By experiment, one obtains for Pb (fcc, Fm-3m, 4 atoms per cell) a unit cell volume of 121.2 Å³.
By experiment, one obtains for Co (hexagonal, P63/mmc, 2 atoms per cell) a unit cell volume of 22.19 Å³.
By experiment, one obtains for Ag2H6C4S2O7F6 (P-1, Z = 2, 173 K, diffraction) a unit cell volume of 635.4 Å³.
Measurements on C6H7O3F (P1, Z = 1, 150 K, diffraction) yield a unit cell volume of 142.6 Å³.